Calculated properties

r2SCAN+U gives Cu₂Mn₃O₂₄P₆Sn [P1] a stiffness coefficient c11 of 171 GPa, a stiffness coefficient c12 of 112 GPa, a stiffness coefficient c13 of 80.5 GPa, a stiffness coefficient c22 of 210 GPa, a stiffness coefficient c23 of 101 GPa and a stiffness coefficient c33 of 176 GPa.
SevenNet-l3i5 (machine-learned potential) gives BeS₂Zn [Pmn2₁] an E_form of -0.92 eV atom⁻¹.
r2SCAN+rVV10 with HSE06 band edges predicts that the Ba₄Sb₂O(101)/SrMg₂Sb₂(0001) heterointerface has a ΔEv (Ba₄Sb₂O relative to SrMg₂Sb₂) of 0.18 eV and a ΔEc (Ba₄Sb₂O relative to SrMg₂Sb₂) of -0.15 eV.
r2SCAN+U predicts that NiO₆Pt₃ [Cmmm] has a net magnetization of 0.00 μ_B/atom.
DFT (r2SCAN) gives CdF₆InRb [Imma] an electric field gradient Vzz at Rb of -2.20 ×10²¹ V/m², a Rb-site field-gradient asymmetry parameter of 0.22, a Rb NQCC (absolute value) of 7.09 MHz, a highest pure quadrupole resonance frequency of rubidium of 3.57 MHz, an electric field gradient Vzz at Cd of -7.94 ×10²¹ V/m² and a Cd-site field-gradient asymmetry parameter of 0.82.
rev-vdW-DF2 gives orthorhombic GeSe a V/N of 23.4 Å³ per atom. As measured, it has a volume of 22.91 Å³/atom (diffraction).
DFT (r2SCAN) predicts that the (011̄5) surface plane of N₃Y₄ [R3̄m] has a WF of 2.68 eV.
hybrid DFT (HSE06) gives the V_Ga–Hᵢ center in wurtzite GaN [P6₃mc] a total spin moment for q = -1 of 1 μ_B and a total spin moment for q = -2 of 0 μ_B.
r2SCAN+U gives Ba₂₃Co₇KNO₄₀ [C2] an E_form of -2.32 eV atom⁻¹.
DFT (r2SCAN) predicts that H₄Na₂Ni [I4/mmm] has a density of states effective mass for electrons of 1.0 m_e, an effective conduction band density of states (300 K) of 2.5e+19 cm⁻³, an energy offset of the second conduction band from the first of 2.20 eV, a hole effective mass mp* of 6.1 m_e, a valence band DOS mass of 11 m_e and an effective density of states at the valence band edge at room temperature of 8.7e+20 cm⁻³.
DFT (r2SCAN) gives Ga₂S₈V₅ [P1̄] (treated as non-magnetic) a ρ of 4.43 g/cm³, a cohesive energy Ec of 4.41 eV atom⁻¹ and a density of states at the Fermi energy of 0.681 per eV per atom.
DFT (r2SCAN) predicts that Ag2Ga3Al4 [C2/m] has an Al 3p orbital occupancy per atom of 2.1 and an occupied Al 3p band center relative to the Fermi level of -4.62 eV.
DFT (r2SCAN) predicts that F₈Rb₂Zn₃ [C2/m] has an energy above the convex hull of 49 meV atom⁻¹, a cohesive energy Ec of 3.71 eV atom⁻¹ and a ρ of 4.08 g/cm³.
r2SCAN+D3(BJ) gives the (010) surface plane of Ba₂HfOS₃ [Immm] (5.0 Å thick film) a surface electron affinity (EA) of 1.82 eV.
MS0 gives ordered Mg₀.₅Cd₀.₅Se₀.₅Te₀.₅ [R3m] an E_form of -0.86 eV atom⁻¹.
r2SCAN with HSE06 band edges predicts that berlinite (AlO₄P) (remark: only lower bounds) has a p-type Fermi-level pinning energy relative to the valence band maximum of 0.60 eV.